According to r2SCAN+rVV10 with HSE06 band edges, interstitial H in K2Mg2AsP in P4mm (remark: further charges may be stable) has a (1+/1-) transition level above the valence band of 1.44 eV and a (1+/1-) transition level below the conduction band of 0.83 eV. At the GGA-PBEsol level, BeCdHgSe3 in P3m1 shows a V/N of 24.4 A^3/atom. As measured, MnUO4 (Imma) has a volume of 13.06 Å³/atom (diffraction). At the r2SCAN+U level, manganese uranate in Cmmm shows a V/N of 13.1 A^3/atom. According to r²SCAN, La4O4Sb3 in Amm2 has an unscreened plasma energy of the conduction electrons of 2.73 eV, a minimum Drude plasma frequency over polarization directions of 0.31 eV, an energy of the lowest-lying plasmon of 1.41 eV, an above-plasmon transparency window width of 0.20 eV and a solar-weighted absorptance of an optically thick sample of 61 %. According to r²SCAN, the C2Ga5GeTa10(013) surface in Amm2 has a surface energy of 2.45 J m⁻². At the r²SCAN level, IrSn2Y in Cmcm shows a g(EF) of 0.41 per eV per atom. At the r²SCAN level, CaY5Zn6 in Cmmm shows an unscreened plasma energy of the conduction electrons of 3.79 eV, a minimum Drude plasma frequency over polarization directions of 3.38 eV, an energy of the lowest-lying plasmon of 12.59 eV, a solar-weighted absorptance of an optically thick sample of 46 %, a T_lum (film thickness 10 nm) of 28 % and a width of the photon-energy range with hyperbolic dispersion of 0.00 eV. At the HSE level, Tm2Si2O7 in C2/m (remark: 4f levels left out) shows a calculated energy gap of 6.63 eV. At the r2SCAN+rVV10 level, As3SbSe6 in P2_1/m shows an effective mass of electrons along the crystallographic b axis of 0.14 m_0, an electron eff. mass (13° off the (100) normal) of 0.37 m_0 and an electron effective mass at 13° from the c axis of 1.2 m_0. According to r2SCAN + SOC, Al5HfMn2 in I4/mmm has a spin contribution to the magnetization of 0.54 T. At the r²SCAN level, CInNbTa in P-3m1 shows a heat of formation of -0.49 eV/atom. At the r2SCAN shifted to the HSE06 gap level, Li2MgO8Pd3 in R-3m shows a RI (long-wavelength limit) of 2.41, a high-frequency relative permittivity of 5.80, an index of refraction n for 589 nm light of 2.55, a long-wavelength Δn of 0.186, a refractive-index anisotropy at 589 nm of 0.200 and an Abbe number of 13.